First-principles data

When Mg3HgO2F4 in Cmcm is calculated with a hybrid's calculation of manganese's light (HSE06 ΔSCF on r²SCAN+U's structure, scaled to measurement), the Mn²⁺ emission energy is 1.72 eV.

When triclinic CaSi₂O₅ is calculated with a hybrid's calculation of manganese's light (HSE06 ΔSCF on r²SCAN+U's structure, scaled to measurement), the Mn²⁺ emission energy is 2.303 eV.

We ran a hybrid's calculation of manganese's light (HSE06 ΔSCF on r²SCAN+U's structure, scaled to measurement) on tetragonal strontium zinc fluoride (SrZnF₄) in I4₁/a and found that its Mn²⁺ emission energy is 2.189 eV.

When Ca(BF4)2 in Pnma is calculated with a hybrid's calculation of manganese's light (HSE06 ΔSCF on r²SCAN+U's structure, scaled to measurement), the Mn²⁺ emission energy is 2.55 eV.

When rhombohedral CsTlMgSnO₄ in R3 is calculated with a hybrid's calculation of manganese's light (HSE06 ΔSCF on r²SCAN+U's structure, scaled to measurement), the Mn²⁺ emission energy is 2.29 eV.

When hexagonal magnesium tin oxide (Mg₂Sn₃O₈) in P6₃mc is calculated with a hybrid's calculation of manganese's light (HSE06 ΔSCF on r²SCAN+U's structure, scaled to measurement), the Mn²⁺ emission energy is 2.18 eV.

When tetragonal strontium calcium fluoride (Sr₂CaF₆) in I4/mmm (ion: Mn2+, site: Sr) is calculated with a hybrid's calculation of manganese's light (HSE06 ΔSCF on r²SCAN+U's structure, scaled to measurement), the Mn²⁺ emission energy is 2.4 eV.

When orthorhombic Mg₂GaPN₄ in Pmn2₁ is calculated with a hybrid's calculation of manganese's light (HSE06 ΔSCF on r²SCAN+U's structure, scaled to measurement), the Mn²⁺ emission energy is 1.849 eV.

We ran a hybrid's calculation of manganese's light (HSE06 ΔSCF on r²SCAN+U's structure, scaled to measurement) on MgZrO3 in R-3 and found that its Mn²⁺ emission energy is 1.864 eV.

We ran a hybrid's calculation of manganese's light (HSE06 ΔSCF on r²SCAN+U's structure, scaled to measurement) on Mg(OH)F in Pnma and found that its Mn²⁺ emission energy is 1.826 eV.

We ran a hybrid's calculation of manganese's light (HSE06 ΔSCF on r²SCAN+U's structure, scaled to measurement) on triclinic Li₂Cu₂Mg₂PH₄Cl₉ in P1 and found that its Mn²⁺ emission energy is 1.99 eV.

We ran a hybrid's calculation of manganese's light (HSE06 ΔSCF on r²SCAN+U's structure, scaled to measurement) on tetragonal cesium zinc bromide (Cs₃ZnBr₅) in I4/mcm and found that its Mn²⁺ emission energy is 2.26 eV.